WSeTe [R3m], two-dimensional crystal, 1 ML
functional: MACE-MPA-0+D3(BJ) (machine-learned potential)
cleavage energy: 0.64 J/m2

TiFe11Ni12O32 [R-3m]
functional: r2SCAN+U
average volume per atom: 10.3 Å3/atom

HgF2 [P-6m2]
functional: r2SCAN
magnetic moment per atom: 0.00 μ_B/atom

VInO3 [Pmmn]
functional: r2SCAN
maximum on-site magnetic moment: 0.75 μB

ordered Na0.75Li0.25Cl [Pm-3m]
functional: PBEsol
remark: doubtful: the cell and its end members may not have kept one structure
E_mix (ref. NaCl and LiCl, both Fm-3m): 24.63 meV/atom

AgNCO [R3m]
functional: HSE06@PBE
calculated band-gap energy: 3.37 eV

Y2AgKS4 [R-3m]
functional: r2SCAN
electron DOS mass: 2.129 m_0
m*e along the lightest axis: 0.667 m_0
m*e along the heaviest axis: 1.948 m_0
vertical energy gap from the conduction band edge to the next band up: 0.30 eV
m*_DOS,h: 3.397 m_0
mh* along the lightest direction: 1.33 m_0

zinc-blende GaP [F-43m], +1.2% biaxial strain in the (001) plane
functional: SCAN
hole effective mass (harmonic mean over directions): 0.209 m_0
strain-induced change in total energy: 3.786 meV/atom
⟨σ∥⟩ (tension positive): 2.111 GPa
experiment: unstrained GaP (zincblende, F-43m): hole mass = 0.5 m_e (300 K)

KVS2O8 [R-3]
functional: r2SCAN
maximum on-site magnetic moment: 1.56 μB
magnetization: 0.15 T
energy of the lowest non-ferromagnetic order relative to the ferromagnetic state: 0.0 meV per magnetic atom

RhTi4C3 [R-3m]
functional: PBEsol with the coupling to phonons
linear specific heat coefficient: 5.16 mJ/(mol K²)

GeS2 [I-42d]
functional: r2SCAN
mass density: 3.12 g/cm^3
cohesive energy of the solid: 3.66 eV/atom
experiment: GeS2 (phase not stated): density = 3.01 g/cm³, cohesive energy = 3.63 eV per atom (heats of formation)

ordered SnTe0.25Se0.75 [Pm]
functional: r2SCAN
electron DOS mass: 0.98 m_0
m*e along the lightest axis: 0.11 m_0
m*e along the heaviest axis: 0.41 m_0
vertical energy gap from the conduction band edge to the next band up: 0.64 eV
m*_DOS,h: 0.99 m_0
mh* along the lightest direction: 0.16 m_0

ScOBr [Pmmn]
functional: r2SCAN
m*e along the lightest axis: 0.81 m_0
electron DOS mass: 3.35 m_0
vertical energy gap from the conduction band edge to the next band up: 0.40 eV
minimum energy separation to the next conduction band for states near the CBM: 0.33 eV
mh* along the lightest direction: 0.72 m_0
m*_DOS,h: 5.28 m_0

IrLi [P-6m2]
functional: vdW-DF-cx
remark: doubtful
avg. Fermi velocity vF: 5.029 10⁵ m/s

WSSe [Cm], two-dimensional crystal, N = 2 layers
functional: SevenNet-0+D3(BJ) (machine-learned potential)
cleavage energy: 0.53 J/m2

Y5NiGaPb [Fmmm]
functional: r2SCAN
enthalpy of formation: -0.54 eV/atom

FeCu3K2S4 [P42/nnm]
functional: r2SCAN
maximum on-site magnetic moment: 3.41 μB
magnetization: 0.00 T
energy of the lowest non-ferromagnetic order relative to the ferromagnetic state: -29 meV per magnetic atom
experiment: FeCu3K2S4 (tetragonal ThCr2Si2 type, I4/mmm): ordered moment = 3.02 μB (for Fe, 1.7 K, neutron powder diffraction)

Nb2CaO6 [C2/m]
functional: r2SCAN, of the electrons alone
birefringence Δn: 0.191
refractive index n: 1.998
experiment: Nb2CaO6 (Pbcn): refractive index = 2.07 (along a, alpha index)

ZnCaGe [P63/mmc]
functional: r2SCAN
enthalpy of formation: -0.62 eV/atom

demicheleite-(I) (BiSI) [Pnma]
functional: r2SCAN
enthalpy of formation: -0.49 eV/atom
experiment: formation enthalpy = -116.3 kJ/mol, or -0.4018 eV/atom (powder, 298 K, decomposition pressure measurements)

V3Mn2O8 [R-3m]
functional: r2SCAN
enthalpy of formation: -2.37 eV/atom

WTiO5 [Pmn21], (100) surface plane, 9.5 Å thick
functional: HSE03
surface electron affinity: 5.26 eV

VRb3NF5 [I4/m]
functional: r2SCAN+U
mass density: 3.57 g/cm^3
E_compound − E_competing phases: 87 meV/atom

Ru2LuSi2 [I4/mmm]
functional: r2SCAN
mass density: 8.91 g/cm^3
E_compound − E_competing phases: -129 meV/atom
DOS at EF: 0.45 per eV per atom

BeLi2SiO4 [Pc]
functional: G₀W₀@r2SCAN, before the exciton
calculated G₀W₀ quasiparticle gap (excitonic effects neglected): 9.79 eV

Si: silicon with 3 B added and 1 Si removed, in charge state −1, structure 24051c
functional: PBEsol
energy relative to the starting structure: 0.51 eV

SnNaN [P63mc]
functional: vdW-DF-cx
mass density: 4.92 g/cm^3
E_compound − E_competing phases: 1 meV/atom

Si3CGe2 [I-4m2], neutral C-on-Si antisite defect (next to 4 Ge), supercell size: 30 atoms, reference: pure elements
functional: PBE
remark: doubtful: it includes the strain energy of another functional's geometry
formation energy: 0.64 eV

GaCo4Fe3 [Im-3m], double counting: fixed, kelvin: 600
functional: PBEsol+DMFT at 600 K with a fixed double counting
magnetic-ion character at the poorer band edge in DMFT, set to 0 if gapless or if a wide band determines the gap: 0.0 %

BaMg2Bi2 [P-3m1]
functional: LDA
modulus of rigidity (Hill average): 24.14 GPa
Young's modulus (Voigt–Reuss–Hill average): 59.90 GPa
elastic stiffness c11: 71.77 GPa
elastic stiffness c12: 22.51 GPa
elastic stiffness c13: 23.14 GPa

Ag3K2BH4 [P3]
functional: r2SCAN
magnetic moment per atom: 0.00 μ_B/atom

MgLiN [F-43m]
functional: an optimally tuned hybrid
calculated band-gap energy: 4.12 eV
experiment: MgLiN (alloy, Fm-3m): band gap = 3.3 eV